Simulation summary

HgAuAgLi₂Hf (space group Pm), (1+1) SL; DFT-PBEsol; atomic volume: 17 Å3/atom
Ni₂Fe₃Mn₂ (space group I4mm); PET-OMat-S (machine-learned potential); atomic volume: 11 Å3/atom
CdCu₂SiSeTe₃ (space group Cm); PET-MAD-S 1.6 (machine-learned potential); atomic volume: 27 Å3/atom
CoMnP₄ (space group P2₁2₁2); DFT-r2SCAN; atomic volume: 13 Å3/atom
TiNbSn2 (space group Pmm2); DFT-r2SCAN; atomic volume: 20 Å3/atom
ZnMnSe₂ (space group R3̄m); DFT (LDA) (remark: not the ground state); atomic volume: 18 Å3/atom
ZnBe₂As₂ (space group P3m1); DFT-r2SCAN; atomic volume: 18 Å3/atom
AlTcZr₂ (space group Fm3̄m); DFT-r2SCAN; atomic volume: 19 Å3/atom
BiAuW₅ (space group P3m1); DFT-r2SCAN; atomic volume: 19 Å3/atom
Ge₃Si (space group C2/m); MACE-MPA-0 (machine-learned potential); atomic volume: 22 Å3/atom
W₃HfSe₅Te₃ (space group P3m1); r2SCAN+rVV10; atomic volume: 24 Å3/atom
Mn3Si (space group Pm-3n), at 8 GPa; HISS (remark: doubtful); atomic volume: 15 Å3/atom [experimental value: Mn3Si (Fm-3m) at ambient pressure: volume 11.67 Å³/atom (diffraction)]